r2SCAN + spin-orbit coupling gives negative charge carriers (e⁻) in In1 Na3 O8 P2 (space group C2/m) a Seebeck coefficient at 300 K (doping 1e+18 per cm³) of -412 μV/K, a Seebeck coefficient at 300 K (doping 1e+19 per cm³) of -221 μV/K and a Seebeck coefficient at 300 K (doping 1e+20 per cm³) of -73 μV/K. r2SCAN+rVV10 gives the V2C(010)/CuGaSe2(101) interface a shortest distance across of 1.96 Å and an interface dipole of -0.80 eV. r2SCAN predicts that Cu1 Ga1 Ti1 (space group P-6m2) has a nearest neighbours (Cu–Ga) of 2.39 Å and a nearest neighbours (Ti–Ga) of 2.80 Å. As measured, unstrained SiO2 (C2/c) has a volume of 11.45 Å³/atom (diffraction). non-SCC DFTB (tight binding) predicts that coesite (silicon(IV) oxide) (biaxially strained by +0.5% in the (010) plane) has a volume of 11.1 Å³ per atom. r2SCAN+rVV10 gives In1 La1 N1 Sr2 (space group P4/mmm) a volume of 28.3 Å³ per atom. r2SCAN+rVV10 gives Rb2NpPuBr8 (space group P-1) an electron mass (along c) of 32 m_e. r2SCAN predicts that copper divanadate (Cu2V2O7) (space group C2/m) has an elastic constant (C11) of 26.6 GPa, an elastic constant (C12) of 19.0 GPa, an elastic constant (C13) of 36.3 GPa, an elastic constant (C22) of 189 GPa, an elastic constant (C23) of 85.3 GPa and an elastic constant (C33) of 152 GPa. r2SCAN+rVV10 predicts that the ZnCl2(010)/LiRhO2(10-14) interface has a work of separation of 0.903 J/m², a shortest distance across of 2.00 Å and an interface dipole of 1.65 eV. r2SCAN gives Cu1 Fe1 O3 S1 Sr2 (space group P4/nmm) a nearest neighbours (Fe–O) of 1.90 Å, a nearest neighbours (Cu–S) of 2.40 Å and a nearest neighbours (Sr–O) of 2.46 Å. r2SCAN predicts that Ag2 Mg1 O6 Se2 (space group C2/m) has a field gradient Vzz (Ag) of -5.80 ×10²¹ V/m², a field gradient's asymmetry (Ag) of 0.19, a field gradient Vzz (Mg) of -0.83 ×10²¹ V/m², a field gradient's asymmetry (Mg) of 0.86, a quadrupole coupling size (Mg) of 4.00 MHz and a highest NQR line (Mg) of 1.08 MHz. r2SCAN+rVV10, from the Fermi surface gives S8 Sn4 Tl1 (space group C2/m) a mean plasma frequency of 2.27 eV. r2SCAN+U gives B1 Cu1 F5 (space group C2/c) a mean Bader basin volume (Cu) of 9.0 Å³, a mean Bader basin volume (B) of 1.0 Å³ and a mean Bader basin volume (F) of 14.5 Å³. r2SCAN gives Al1 Hf3 Pd4 (space group P4/mmm) a magnetic moment of 0.00 μB per atom. HSE06 gives O on the Cl site (OCl) in Cl4 Er1 H2 Pr1 (space group P-6m2) (2i, frac. coords. 2/3 1/3 0.14) (remark: further charges may be stable; 4f levels left out) a transition level above valence band (+1/-1) of 2.95 eV and a transition level below conduction band (+1/-1) of 2.04 eV. r2SCAN gives YFe9Al2 (space group P4/mbm) a mean Bader basin volume (Y) of 14.8 Å³, a mean Bader basin volume (Fe) of 14.3 Å³ and a mean Bader basin volume (Al) of 11.7 Å³. r2SCAN+U+rVV10 gives Cs3MoCl6 (space group P-31c) a site moments (Mo) of 2.18 μB.